Experimentally, ScPd (Pm-3m) has a formation enthalpy of -179 kJ/mol. Calculations on CsCl-type ScPd with optB88-vdW yield a formation enthalpy of -0.95 eV atom⁻¹.
With r2SCAN, we obtain for tetragonal EuBi2O4Cl (P4/mmm) (temp. 600 K) a median velocity of phonons carrying heat along the worst-conducting direction of 1.1 km s⁻¹ and a median phonon lifetime (heat-carrying modes, minimum-κ direction) of 12 ps.